Simulation summary

Formula; Space group; experimental value; Theory; Remark; Result
VPd2; Immm, orthorhombic; -; PBEsol+DMFT; -; electronic heat capacity coefficient γ 8.358 mJ/(mol K²)
FeRh4Zn2Sn; P4/mmm, tetragonal; -; r2SCAN meta-GGA; -; "energy above hull 8 meV/atom; cohesive energy 4.54 eV/atom; states at Fermi level 0.19 per eV per atom; unenhanced Sommerfeld coefficient 3.60 mJ/(mol K²); density 10.57 g/cm³; formation energy with spin-orbit coupling -0.462 eV/atom"
Nb2NiPd9; P4/mmm, tetragonal; -; r2SCAN meta-GGA; -; "energy above hull 39 meV/atom; cohesive energy 4.84 eV/atom; states at Fermi level 0.37 per eV per atom; unenhanced Sommerfeld coefficient 10.4 mJ/(mol K²); density 11.14 g/cm³"
CaAgSn2Te4; P2/m, monoclinic; -; r2SCAN+rVV10; -; "energy above hull 66 meV/atom; cohesive energy 3.38 eV/atom; states at Fermi level 0.24 per eV per atom; unenhanced Sommerfeld coefficient 4.56 mJ/(mol K²); density 6.23 g/cm³; formation energy with spin-orbit coupling -0.581 eV/atom"
CuAlCr4Se8; F-43m, cubic; -; r2SCAN meta-GGA; -; "isochoric heat capacity (50 K) 81 J/(mol K); isochoric heat capacity (100 K) 202 J/(mol K); isochoric heat capacity (200 K) 297 J/(mol K); isochoric heat capacity (298 K) 323 J/(mol K); isochoric heat capacity (600 K) 343 J/(mol K); isochoric heat capacity (1000 K) 347 J/(mol K)"
LaFeRu; Imma; -; r2SCAN meta-GGA; -; "energy above hull 108 meV/atom; cohesive energy 5.02 eV/atom; states at Fermi level 0.64 per eV per atom; unenhanced Sommerfeld coefficient 4.56 mJ/(mol K²); density 8.86 g/cm³"
CsLiSeO4; P31c, trigonal; -; r2SCAN meta-GGA; -; "vibrational entropy (50 K) 29.4 J/(mol K); vibrational entropy (100 K) 70.7 J/(mol K); vibrational entropy (200 K) 134.4 J/(mol K); vibrational entropy (298 K) 182.7 J/(mol K); vibrational entropy (600 K) 286.3 J/(mol K); vibrational entropy (1000 K) 370.3 J/(mol K)"
B2 HfRu; Pm-3m; formation enthalpy -183.6 kJ/mol (calorimetry); r2SCAN meta-GGA; -; "energy above hull 0.0 meV/atom; cohesive energy 7.19 eV/atom; states at Fermi level 0.17 per eV per atom; unenhanced Sommerfeld coefficient 0.78 mJ/(mol K²); density 13.77 g/cm³; formation energy with spin-orbit coupling -0.874 eV/atom"
MgSO4; Pnma; standard entropy 91.62 J/(mol K) (298.15 K, critical compilation of calorimetric data); r2SCAN meta-GGA; -; "vibrational entropy (50 K) 4.2 J/(mol K); vibrational entropy (100 K) 21.0 J/(mol K); vibrational entropy (200 K) 59.4 J/(mol K); vibrational entropy (298 K) 92.4 J/(mol K); vibrational entropy (600 K) 171.0 J/(mol K); vibrational entropy (1000 K) 239.4 J/(mol K)"
Sn4PSe3; P2/c, monoclinic; -; r2SCAN+rVV10; -; "energy above hull 63 meV/atom; cohesive energy 3.50 eV/atom; states at Fermi level 0.34 per eV per atom; unenhanced Sommerfeld coefficient 6.40 mJ/(mol K²); density 6.13 g/cm³; formation energy with spin-orbit coupling -0.302 eV/atom"
YCoSb; Pnma, orthorhombic; -; r2SCAN meta-GGA; -; "energy above hull 235 meV/atom; cohesive energy 4.50 eV/atom; states at Fermi level 0.10 per eV per atom; unenhanced Sommerfeld coefficient 0.72 mJ/(mol K²); density 7.38 g/cm³; formation energy with spin-orbit coupling -0.697 eV/atom"
BaRh2P2; I4/mmm; -; DFT (PBEsol); -; "lowest optical phonon at the zone centre (negative if imaginary) 84.09 cm⁻¹; mean linear thermal expansion coefficient at 300 K 10.91 10⁻⁶/K; mean Grüneisen parameter at 300 K 1.529; heat capacity at constant pressure at 300 K 117.45 J/(mol K); entropy at 298.15 K 157.80 J/(mol K)"
amorphous Si-K-P-O (cation ratio Si:K:P = 50:25:25); -; -; r2SCAN+rVV10; a learned potential made the glass; "vibrational entropy at 300 K 2.13 k_B per atom; zero-point energy 95.5 meV/atom"
Ba2CuZrS5; Cmc21, orthorhombic; -; r2SCAN+rVV10; -; "energy above hull 67 meV/atom; cohesive energy 5.09 eV/atom; states at Fermi level 0.40 per eV per atom; unenhanced Sommerfeld coefficient 8.46 mJ/(mol K²); density 4.48 g/cm³"
Ti2InSi; P4/mmm, tetragonal; -; PBEsol+DMFT; -; electronic heat capacity coefficient γ 5.968 mJ/(mol K²)
Sr7Y6SF30; R-3, rhombohedral; -; r2SCAN meta-GGA; -; "vibrational entropy (50 K) 79 J/(mol K); vibrational entropy (100 K) 299 J/(mol K); vibrational entropy (200 K) 766 J/(mol K); vibrational entropy (298 K) 1131 J/(mol K); vibrational entropy (600 K) 1848 J/(mol K); vibrational entropy (1000 K) 2394 J/(mol K)"
Zr4BN3; Pm-3m; -; DFT (PBEsol); -; "lowest optical phonon at the zone centre (negative if imaginary) 204.7 cm⁻¹; mean linear thermal expansion coefficient at 300 K 6.277 10⁻⁶/K; mean Grüneisen parameter at 300 K 1.727; heat capacity at constant pressure at 300 K 157.52 J/(mol K); entropy at 298.15 K 143.44 J/(mol K)"
Mn3CoRh2As3; Amm2, orthorhombic; -; r2SCAN meta-GGA; -; "energy above hull 15 meV/atom; cohesive energy 4.21 eV/atom; states at Fermi level 0.57 per eV per atom; unenhanced Sommerfeld coefficient 12.06 mJ/(mol K²); density 8.35 g/cm³"
Y2Co2Ga; Immm; -; r2SCAN meta-GGA; -; "energy above hull 70 meV/atom; cohesive energy 4.43 eV/atom; states at Fermi level 0.35 per eV per atom; unenhanced Sommerfeld coefficient 4.15 mJ/(mol K²); density 6.44 g/cm³"
Ta2AlC MAX phase; -; band gap 0 eV (211 MAX phase, a metal, no gap), Sommerfeld coefficient 7.08 mJ/(mol K²) (211 MAX phase, low-temperature heat capacity); PBEsol+DMFT at 600 K with a fixed double counting, paramagnetic; -; "paramagnet's gap by DMFT 0.0 eV; mass enhancement by DMFT 1.06; electronic heat capacity coefficient γ by DMFT, per formula unit 3.3 mJ/(mol K²); largest instantaneous local moment along one axis by DMFT 1.66 μB; paramagnet's largest lasting local moment along one axis by DMFT 0.04 μB"
GdFeO3; Pnma, orthorhombic; -; r2SCAN+U; -; "vibrational entropy (50 K) 7.0 J/(mol K); vibrational entropy (100 K) 25.5 J/(mol K); vibrational entropy (200 K) 67.5 J/(mol K); vibrational entropy (298 K) 104.0 J/(mol K); vibrational entropy (600 K) 181.0 J/(mol K); vibrational entropy (1000 K) 242.5 J/(mol K)"
Mg12IrIn6; R-3, rhombohedral; -; r2SCAN meta-GGA; -; "energy above hull 71 meV/atom; cohesive energy 2.33 eV/atom; states at Fermi level 0.31 per eV per atom; unenhanced Sommerfeld coefficient 14.1 mJ/(mol K²); density 4.70 g/cm³; formation energy with spin-orbit coupling -0.111 eV/atom"
MoIr; P4/mmm; -; PBEsol+DMFT; -; electronic heat capacity coefficient γ 2.596 mJ/(mol K²)
Sc2CF2; P-3m1, trigonal; -; r2SCAN+rVV10; -; "isochoric heat capacity (50 K) 7.5 J/(mol K); isochoric heat capacity (100 K) 36.0 J/(mol K); isochoric heat capacity (200 K) 80.0 J/(mol K); isochoric heat capacity (298 K) 100.0 J/(mol K); isochoric heat capacity (600 K) 117.5 J/(mol K); isochoric heat capacity (1000 K) 122.0 J/(mol K)"